DFT results

Calculations on zinc-blende gallium antimonide (biaxially strained by +3% in the (001) plane, cell otherwise fixed) with DFT (PBEsol) (remark: without LO-TO splitting) yield an ω_max(Γ) of 205 cm⁻¹. When GaSb (F-43m) is measured, the highest zone-centre phonon is 226 cm⁻¹ (by Raman scattering, on a bulk sample).

With PET-OMAD-S (machine-learned potential), we obtain for Ca2Ge [Fm-3m] (remark: without LO-TO splitting) an ω_max(Γ) of 182 cm⁻¹.